DFT results

[PET-OMat-S (machine-learned potential)] Al5P2As3 in I-4m2: wavenumber of the lowest-lying optical phonon at the Brillouin zone centre (negative if imaginary) = 75.28 cm^-1, orientation-averaged phonon thermal conductivity at 300 K = 38.58 W/mK, 300 K lattice thermal conductivity (LTC) transverse to the c axis = 46.28 W/mK, isotropic average of the lattice thermal conductivity tensor at 300 K in the absence of isotopic disorder = 38.58 W/mK
[r2SCAN+U] Mn2O3F in Amm2: number of 3d electrons per manganese atom in filled states = 4.8, band center ε_3d − E_VBM of occupied Mn states = -4.28 eV, number of 2p electrons per oxygen atom in filled states = 5.0, band center ε_2p − E_VBM of occupied O states = -3.60 eV, number of 2p electrons per fluorine atom in filled states = 5.6, band center ε_2p − E_VBM of occupied F states = -5.51 eV
[r2SCAN+D3(BJ)] NbSe2 (niobium diselenide) in P6_3/mmc: mean atomic volume = 21.7 Å³/atom [measured: NbSe2 (P-6m2): volume = 22.24 Å³/atom (diffraction)]
[DFT-r2SCAN] BaFe3Ge2 in P63/mmc: mean Bader effective charge QB of Ba = 1.14 e, mean Bader effective charge QB of Fe = 0.12 e, mean Bader effective charge QB of Ge = -0.75 e
[DFT-r2SCAN] MgCoH3 in Pm-3m: energy offset ΔE to the next same-spin valence band = 0.00 eV
[r2SCAN with HSE06 band edges] Ca5Ga6O14 in Cmc2_1, O interstitial: number of unpaired electrons per defect of charge +2 = 0.00, number of unpaired electrons per defect of charge +1 = 1, number of unpaired electrons per defect of charge 0 = 0.00, number of unpaired electrons per defect of charge -1 = 1, number of unpaired electrons per defect of charge -2 = 0.00
[r2SCAN with HSE06 band edges] Li8PbO6 in R-3, Li vacancy, site 18f at 0.02 0.37 0.88, in the growth that favours it most (remark: further charges may be stable): formation energy E_f of the defect with charge +1 for a Fermi level at the top of the valence band = 1.92 eV, formation energy E_f of the defect with charge 0 for a Fermi level at the top of the valence band = 1.56 eV, formation energy E_f of the defect with charge -1 for a Fermi level at the top of the valence band = 2.70 eV
[DFT-r2SCAN] Mg2Sc3CrS8 in R-3m: 11 component of the elastic stiffness tensor in Voigt notation = 126 GPa, 12 component of the elastic stiffness tensor in Voigt notation = 59.2 GPa, 13 component of the elastic stiffness tensor in Voigt notation = 48.9 GPa, 33 component of the elastic stiffness tensor in Voigt notation = 130 GPa, 44 component of the elastic stiffness tensor in Voigt notation = 25.0 GPa, 14 component of the elastic stiffness tensor in Voigt notation = 9.5 GPa
[r2SCAN+rVV10 with HSE06 band edges] AgCoO2(0001) covered by AlF3(10-11): valence-band offset (film minus the substrate) = -5.83 eV, conduction-band offset (film minus the substrate) = 2.12 eV
[sX-LDA] Al4P3As in Pmm2: average electron effective mass = 0.30 m₀
[DFT-r2SCAN] Ba3Y2O6 in Pbam: energy above the convex hull = 94 meV atom⁻¹, cohesive energy Ec = 6.05 eV atom⁻¹, density = 5.78 g/cm³
[r2SCAN+D3(BJ)] In4Se3S in R3m, under 1.5 GPa: wavenumber of the lowest-lying optical phonon at the Brillouin zone centre (negative if imaginary) = 24.54 cm^-1
[r2SCAN+rVV10 with HSE06 band edges] Ba3S4I2 in C2/c, Se substitutional on I: zero-phonon line energy E_ZPL for capture of an electron by the defect with charge 0 = 2.40 eV, lattice relaxation energy for electron capture by the 0 charge state = 0.57 eV, average phonon energy ⟨ħω⟩ for electron trapping at a defect of charge 0 = 16 meV, lower bound on the HR factor for electron capture at charge 0 = 36.5, classical NMP barrier (e⁻ capture, initial charge state 0) = 1.48 eV, PL peak position for radiative electron capture by the 0 charge state = 1.83 eV
[DFT-r2SCAN] NiRuZnSn in F-43m: ħω_p = 5.04 eV, rms band velocity at the Fermi level = 5.59 ×10⁵ m/s, resistivity–mean free path product (ρλ) = 12.6 ×10⁻¹⁶ Ω m²
[r2SCAN+rVV10] K2VP2S7 in C2/m: enthalpy of formation = -0.93 eV atom⁻¹
[DFT-r2SCAN] HfTiN2 in I4_1/amd, neutral vacancy on the N sublattice, μ_N at the N-rich limit: energy of formation with atoms fixed at their unrelaxed positions = 3.49 eV, change in total magnetic moment = 0.0 μ_B